Simulation summary

strontium metagermanate (space group Pm$\bar{3}$m, no. 221) by B3LYP => effective isotropic shear modulus μ 125 GPa, Young's modulus of a randomly oriented polycrystal 303 GPa, ν (polycrystalline) 0.216, stiffness matrix element C11 299 GPa, stiffness matrix element C12 118 GPa, stiffness matrix element C13 118 GPa
CeRu4Sb12 (space group Im-3) by revPBE+D3 => effective isotropic shear modulus μ 61.6 GPa, Young's modulus of a randomly oriented polycrystal 156 GPa, ν (polycrystalline) 0.266, stiffness matrix element C11 227 GPa, stiffness matrix element C12 53.0 GPa, stiffness matrix element C13 53.0 GPa; vs measured: C11 = 155 GPa (filled skutterudite, single crystal, 4.2 K, ultrasonic phase comparison)
V2GeC (space group P63/mmc) by revTPSS => effective isotropic shear modulus μ 112 GPa, Young's modulus of a randomly oriented polycrystal 283 GPa, ν (polycrystalline) 0.263, stiffness matrix element C11 309 GPa, stiffness matrix element C12 132 GPa, stiffness matrix element C13 150 GPa
rock-salt strontium monotelluride (space group Fm$\bar{3}$m, no. 225) by OFR2 => effective isotropic shear modulus μ 22.9 GPa, Young's modulus of a randomly oriented polycrystal 56.8 GPa, ν (polycrystalline) 0.242, stiffness matrix element C11 88.3 GPa, stiffness matrix element C12 10.8 GPa, stiffness matrix element C13 10.8 GPa
cubic perovskite barium zirconium oxide by LAK => effective isotropic shear modulus μ 98.2 GPa, Young's modulus of a randomly oriented polycrystal 244 GPa, ν (polycrystalline) 0.244, stiffness matrix element C11 304 GPa, stiffness matrix element C12 86.7 GPa, stiffness matrix element C13 86.7 GPa; vs measured: shear modulus = 97.2 GPa (polycrystal, 96% dense, 298 K), Young's modulus = 240.5 GPa (polycrystal, 96% dense, 298 K), Poisson's ratio = 0.31
η-Ni$_{2}$OTi$_{4}$ by HSEsol => effective isotropic shear modulus μ 115 GPa, Young's modulus of a randomly oriented polycrystal 288 GPa, ν (polycrystalline) 0.258, stiffness matrix element C11 343 GPa, stiffness matrix element C12 126 GPa, stiffness matrix element C13 126 GPa; vs measured: Ni2OTi4 (phase not stated): Young's modulus = 261.9 GPa (reaction phase in brazed joint, nanoindentation)
barium manganese tetrafluoride (space group Cmc2$_{1}$, no. 36) by SCAN => effective isotropic shear modulus μ 22.8 GPa, Young's modulus of a randomly oriented polycrystal 60.6 GPa, ν (polycrystalline) 0.329, stiffness matrix element C11 148 GPa, stiffness matrix element C12 43.9 GPa, stiffness matrix element C13 63.7 GPa
rock-salt KBr (space group Fm-3m) by PBE => effective isotropic shear modulus μ 7.52 GPa, Young's modulus of a randomly oriented polycrystal 19.0 GPa, ν (polycrystalline) 0.265, stiffness matrix element C11 30.4 GPa, stiffness matrix element C12 5.1 GPa, stiffness matrix element C13 5.1 GPa; vs measured: shear modulus = 7.85 GPa, Young's modulus = 27 GPa, Poisson's ratio = 0.3 (rocksalt), C11 = 34.6 GPa (rock-salt, single crystal, 293 K), C12 = 5.8 GPa (adiabatic)
brownmillerite dicalcium ferrite by r2SCANh => effective isotropic shear modulus μ 62.6 GPa, Young's modulus of a randomly oriented polycrystal 164 GPa, ν (polycrystalline) 0.308, stiffness matrix element C11 219 GPa, stiffness matrix element C12 97.0 GPa, stiffness matrix element C13 97.0 GPa
akimotoite (magnesium metasilicate) by AM05 => effective isotropic shear modulus μ 124 GPa, Young's modulus of a randomly oriented polycrystal 306 GPa, ν (polycrystalline) 0.240, stiffness matrix element C11 433 GPa, stiffness matrix element C12 144 GPa, stiffness matrix element C13 73.7 GPa; vs measured: shear modulus = 132 GPa (akimotoite), Poisson's ratio = 0.24 (akimotoite), C11 = 472 GPa (ilmenite, single crystal), C12 = 168 GPa (ilmenite, single crystal), C13 = 78 GPa (single crystal, Brillouin spectroscopy at room conditions); MgSiO3 (phase not stated): Young's modulus = 90 GPa (ceramic)
rhenium tetraboride (space group P6$_{3}$/mmc, no. 194) by PBEsol => effective isotropic shear modulus μ 234 GPa, Young's modulus of a randomly oriented polycrystal 566 GPa, ν (polycrystalline) 0.209, stiffness matrix element C11 589 GPa, stiffness matrix element C12 136 GPa, stiffness matrix element C13 127 GPa